Calculated properties

Lu5Ge3 (No. 193) | r²SCAN | formation energy from the elements -0.87 eV atom⁻¹; vs expt.: formation enthalpy = -744.8 kJ/mol, or -0.9649 eV/atom (298.15 K)
Mg8Pt2Bi3(1 0 0) surface (No. 65), film thickness 13.4 Å | GGA-PBEsol (remark: doubtful: the cell, or its vacuum, may be too small for this result) | specific surface energy 0.63 J m-2
MgCu6Al8 (No. 148) | r²SCAN | bulk modulus B 110 GPa
Sc4N3 (No. 166) | r²SCAN | bulk modulus B 144 GPa
BaCa2Zr2O7 (No. 44) | r²SCAN | number of 5p electrons per barium atom in filled states 5.9 | Ba 5p-band center vs. VBM (occupied states) -11.05 eV | number of 4d electrons per zirconium atom in filled states 1.8 | Zr 4d-band center vs. VBM (occupied states) -2.89 eV | number of 2p electrons per oxygen atom in filled states 5.1 | O 2p-band center vs. VBM (occupied states) -2.05 eV
FeZn (No. 123) | r²SCAN | shear elastic modulus 55.6 GPa | Young modulus 147 GPa | Poisson's coefficient ν 0.32 | theoretical density 8.04 g/cm³ | inverse volume compressibility 138 GPa | Ranganathan–Ostoja-Starzewski anisotropy index 6.1
CoPaI6 (No. 162) | r2SCAN+U+rVV10 shifted to the HSE06 gap | calculated absorption threshold measured from the band-gap energy 0.04 eV | lowest photon energy with direct absorption coefficient α_dir ≥ 10 μm⁻¹ 1.66 eV | theoretical maximum power conversion efficiency of a 0.5 μm thick solar cell from direct absorption 27.2 %
Sr3Ca3As4P2 (No. 189), at T = 600 K | r2SCAN+rVV10 | median phonon mean free path for heat conduction 18 nm | v_median of heat-carrying phonons 2.7 km s⁻¹ | median lifetime of heat-carrying phonons 6.3 ps
Pd4PtZn3 (Pmmm) | r²SCAN | mean atoms-in-molecules (AIM) basin volume for Pd 16.0 Å^3 | mean atoms-in-molecules (AIM) basin volume for Pt 17.4 Å^3 | mean atoms-in-molecules (AIM) basin volume for Zn 11.2 Å^3
VSnO4(1 1 0) surface (No. 109), film thickness 9.2 Å | HSE | largest atomic spin magnetic moment 0.944 μB
K2CdPuS4 (No. 10) | r2SCAN+rVV10 shifted to the HSE06 gap | calculated absorption threshold measured from the band-gap energy 0.23 eV | lowest photon energy with direct absorption coefficient α_dir ≥ 10 μm⁻¹ 1.90 eV | α at 589 nm (direct transitions only) 8.8 per μm | theoretical maximum power conversion efficiency of a 0.5 μm thick solar cell from direct absorption 25.3 %
ZnCo2SbO6 (No. 1) | r2SCAN+U | C45 -1.6 GPa | C46 3.2 GPa | C56 -16.6 GPa
Ca2CoIr3Ge4 (No. 115) | r²SCAN | C11 164 GPa | C12 102 GPa | C13 116 GPa | C33 188 GPa | C44 46.5 GPa | C66 47.4 GPa
ordered PbZr0.5Ti0.5O3 (No. 160), Ni substituting for Ti | HSE (remark: further charges may be stable) | (+2/-1) level relative to the valence band maximum 0.41 eV | (+2/-1) level's depth below the conduction band minimum 3.49 eV | (-1/-2) level relative to the valence band maximum 0.49 eV | (-1/-2) level's depth below the conduction band minimum 3.40 eV | (-2/-4) level relative to the valence band maximum 3.88 eV | (-2/-4) level's depth below the conduction band minimum 0.02 eV
C17H20N2O (P1) | HSE | calculated minimum direct energy gap 4.49 eV | bandgap calculated with spin–orbit coupling (SOC) 4.42 eV
SOCl2 (No. 14) | r2SCAN+rVV10 | sulfur electric field gradient (V_zz) -19.1 ×10²¹ V/m² | S-site field-gradient asymmetry parameter 0.16 | S quadrupolar coupling constant C_Q (absolute value) 32.0 MHz | S NQR frequency ν_NQR (highest line) 16.1 MHz | oxygen electric field gradient (V_zz) 9.80 ×10²¹ V/m² | O-site field-gradient asymmetry parameter 0.34
β-MoTe2(001)/L12 Ni3Si(110) | r2SCAN+rVV10 | work of separation (WoS) 1.95 J m-2 | shortest interatomic distance across the interface 2.45 angstrom | contact potential difference Φ(MoTe2) − Φ(Ni3Si) 0.237 eV
Eu-123 (Ba2EuCu3O7) | r²SCAN | Cu–O nearest-neighbor distance 1.85 angstrom | Eu–O nearest-neighbor distance 2.42 angstrom | Ba–O nearest-neighbor distance 2.74 angstrom
Rb2Tl2SnCl6 (No. 12) | r2SCAN+rVV10 shifted to the HSE06 gap | refractive index n (λ → ∞) 1.88 | optical dielectric constant 3.54 | n at 589 nm 1.95 | birefringence in the long-wavelength limit 0.047 | birefringence Δn at 589 nm 0.071 | Abbe value 16
PdCu4 (No. 87), ε_[001] = +1.5%, uniaxial | r²SCAN | lowest zone-centre optic mode frequency (negative when imaginary) 144.6 cm⁻¹
TiOCl (Pmmn) | RPBE (remark: it relaxed far from the starting structure) | calculated electronic band gap 0.00 eV; vs expt.: optical gap = 2.0 eV (at an unstated temperature, by optical spectroscopy)
C14H42CdN4O16 (No. 5) | r2SCAN+rVV10 shifted to the HSE06 gap | lowest photon energy with direct absorption coefficient α_dir ≥ 1 μm⁻¹ 6.42 eV | calculated absorption threshold measured from the band-gap energy 0.20 eV | lowest photon energy with direct absorption coefficient α_dir ≥ 10 μm⁻¹ 6.48 eV | α at 589 nm (direct transitions only) 0.00 per μm | theoretical maximum power conversion efficiency of a 0.5 μm thick solar cell from direct absorption 0.0 %
La6AlTe5 (No. 12) | r2SCAN+rVV10 | DOS(E_F) 0.50 per eV per atom
vertical BiOI/HfS2 heterostructure of monolayers | r2SCAN+rVV10 with HSE06 band edges (remark: this method failed a lab check: barrier for holes) | valence band lineup (HfS2 measured from BiOI) -0.074 eV